crystal; symmetry; method; volume [Å³ per atom]; lab value
B2 YZn; Pm-3m; r2SCAN; 22.7; volume = 22.56 Å³/atom (diffraction)
La2Pd3CuP4; P-4m2; r2SCAN; 17.8; -
MgAgCl3; R-3; PET-MAD-S 1.6 (machine-learned potential); 22.3; -
HfMnSi; I4/mmm; r2SCAN; 15.4; -